We ran r2SCAN on GeSn<sub>3</sub>Sr<sub>2</sub> [Imm2] and found that its interband part of Im ε(ω) at a photon energy of 0.5 eV is 21, its interband part of Im ε(ω) at a photon energy of 0.75 eV is 37, its interband part of Im ε(ω) at a photon energy of 1 eV is 22, its interband part of Im ε(ω) at a photon energy of 1.25 eV is 14, its interband part of Im ε(ω) at a photon energy of 1.5 eV is 12 and its interband part of Im ε(ω) at a photon energy of 2 eV is 14.

We ran r2SCAN on Pt<sub>4</sub>Si<sub>3</sub>SnY<sub>2</sub> [P-4m2] and found that its ε′(633 nm) is 3.9 and its imaginary dielectric function ε<sub>2</sub>(633 nm) is 16.

When BaCa<sub>3</sub>La<sub>2</sub>O<sub>12</sub>Sb<sub>2</sub> [P1] is calculated with r2SCANh, the total (electronic + ionic) dielectric constant is 17.6.

When SrPdAuZn [R3m] is calculated with r2SCAN, the nearest-neighbour Pd–Zn distance is 2.60 angstrom, the nearest-neighbour Au–Zn distance is 2.66 angstrom and the nearest-neighbour Sr–Pd distance is 3.16 angstrom.

We ran r2SCAN on the (10-10) face of C<sub>3</sub>Nb<sub>4</sub>Si MAX phase and found that its WF is 3.79 eV.

When Rb2InBiI6 [Fm-3m] is calculated with GW (G0W0 from r2SCAN), the theoretical bandgap is 1.12 eV.

We ran r2SCAN on a BeCu/ZnO(0001) stack and found that its interfacial energy is -2.32 J m⁻².

We ran r2SCAN on BaN<sub>4</sub>Nb<sub>2</sub> [Cc] and found that its energy separation ΔE to the next valence band is 0.09 eV.

We ran PBEsol on CHf<sub>2</sub> [P-31m] and found that its average DOS within approximately ±0.2 eV of the Fermi level is 0.833 states/eV per atom.

We ran HSE06 with spin–orbit coupling on electrons in YAgCr2O8 [I-4] and found that its Seebeck coefficient at 600 K and a carrier concentration of 1e+18 cm⁻³ is -670 μV K⁻¹, its Seebeck coefficient at 600 K and a carrier concentration of 1e+19 cm⁻³ is -471 μV K⁻¹, its Seebeck coefficient at 600 K and a carrier concentration of 1e+20 cm⁻³ is -275 μV K⁻¹ and its Seebeck coefficient at 600 K and a carrier concentration of 1e+21 cm⁻³ is -98 μV K⁻¹.

When chalcopyrite P<sub>2</sub>SnZn [I-42d] is calculated with r2SCAN+rVV10, the BTE-calculated LTC along the a axis at room temperature using r2SCAN is 39.90 W m-1 K-1, the component of the lattice thermal conductivity tensor along b at room temperature (DFT-r2SCAN, BTE) is 39.90 W m-1 K-1, the lattice thermal conductivity along [001] at room temperature obtained by solving the BTE with r2SCAN force constants is 41.15 W m-1 K-1, the phonon mean free path at 50% cumulative lattice thermal conductivity at room temperature (BTE, r2SCAN) is 437.3 nm, the lattice contribution to the thermal conductivity at room temperature (directional average, single isotope per element, r2SCAN + BTE) is 46.45 W m-1 K-1 and the four-phonon scattering rate of heat-carrying phonons normalized to their total rate at room temperature (Boltzmann equation, r2SCAN functional) is 15.9 %. As measured, P2SnZn (I-42d) has a thermal conductivity of 4.2 W/(m K) (polycrystal, 300 K, flash thermal diffusivity).

When wolframite-type InO<sub>4</sub>V is calculated with HLE17 (remark: doubtful), the electron band mass is 3.08 m₀.

When Er5Ge3C [P63/mcm] is calculated with r2SCAN, the formation energy from the elements is -0.89 eV per atom.

When Ta3B2As [P63/mmc] is calculated with r2SCAN, the C<sub>abs</sub>/V of a small sphere in water (400–700 nm) is 11 μm²/μm³ and the C<sub>abs</sub>/V of a small sphere in water (700–1350 nm) is 4.7 μm²/μm³.

We ran r2SCAN on GePd<sub>2</sub>Sr [P6<sub>3</sub>/mmc] and found that its interband part of Im ε(ω) at a photon energy of 0.5 eV is 6.6, its interband part of Im ε(ω) at a photon energy of 0.75 eV is 4.9, its interband part of Im ε(ω) at a photon energy of 1 eV is 3.8, its interband part of Im ε(ω) at a photon energy of 1.25 eV is 4.2, its interband part of Im ε(ω) at a photon energy of 1.5 eV is 9.2 and its interband part of Im ε(ω) at a photon energy of 2 eV is 6.5.

When CsTl2BiF6 [R3] is calculated with PET-MAD-S 1.6 (machine-learned potential), the G<sub>Hill</sub> is 3.62 GPa, the Young's modulus E in the Hill approximation is 10.28 GPa, the elastic tensor component C<sub>11</sub> is 36.87 GPa, the elastic tensor component C<sub>12</sub> is 31.59 GPa, the elastic tensor component C<sub>13</sub> is 12.93 GPa and the elastic tensor component C<sub>33</sub> is 20.80 GPa.

We ran PBEsol on HP3-S<sub>2</sub>Si and found that its lowest optical phonon frequency at Γ (imaginary shown as negative) is 115.6 cm^-1, its mean κ<sub>lat</sub> (T = 300 K) is 10.80 W m-1 K-1, its phonon thermal conductivity perpendicular to the c-axis at room temperature is 9.820 W m-1 K-1, its c-axis κ<sub>lat</sub> at room temperature is 12.76 W m-1 K-1 and its lattice thermal conductivity (κ<sub>xx</sub> + κ<sub>yy</sub> + κ<sub>zz</sub>)/3 at room temperature with one isotope per element is 10.97 W m-1 K-1.

We ran r2SCAN on ZrF4 [P21/c] and found that its electron band mass is 2.90 m₀.

When La3RhPt2Sn3 [P-62m] is calculated with r2SCAN, the V/N is 23.6 Å3/atom.

When BaPt<sub>2</sub>Y [P4/mmm] (lattice fixed to that of CaYPt<sub>2</sub>) is calculated with LDA+SOC, the average DOS within approximately ±0.2 eV of the Fermi level is 0.394 states/eV per atom and the mean magnitude of the group velocity on the Fermi surface is 6.124 10⁵ m/s.

When a S-on-O substitution (S<sub>O</sub>) in LaO<sub>12</sub>Sb<sub>5</sub> [R-3m] (Wyck. 18h, x/a = 0.13, y/b = 0.87, z/c = 0.72, allowed chemical potentials that minimize the defect's E<sub>f</sub>) is calculated with r2SCAN with HSE06 band edges (remark: further charges may be stable), the formation energy at the VBM for charge state +4 is -3.52 eV, the formation energy at the VBM for charge state +3 is -1.33 eV, the formation energy at the VBM for charge state +2 is -0.74 eV, the formation energy at the VBM for charge state +1 is 0.46 eV and the formation energy at the VBM for charge state 0 is 1.57 eV.

We ran r2SCAN on CaNi<sub>2</sub>Zn<sub>3</sub> [P6/mmm] and found that its ω<sub>p</sub> (E ∥ a) is 3.6 eV and its c-axis plasma frequency is 6.2 eV.

When the Nb self-interstitial (Nb<sub>i</sub>) in MgNb<sub>2</sub>O<sub>6</sub> [Pbcn] is calculated with HSE06, the charge-state transition level (5+/4+) referenced to the VBM is 2.66 eV, the charge-state transition level (5+/4+) under the CBM is 2.64 eV, the charge-state transition level (3+/2+) referenced to the VBM is 3.26 eV and the charge-state transition level (3+/2+) under the CBM is 2.04 eV.

When CuAu-ordered CuAlSe2 [P-4m2] is calculated with HSE06+D3, the theoretical direct band gap is 2.136 eV. When CuAlSe2 (chalcopyrite, I-42d) is measured, the band gap is 2.71 eV.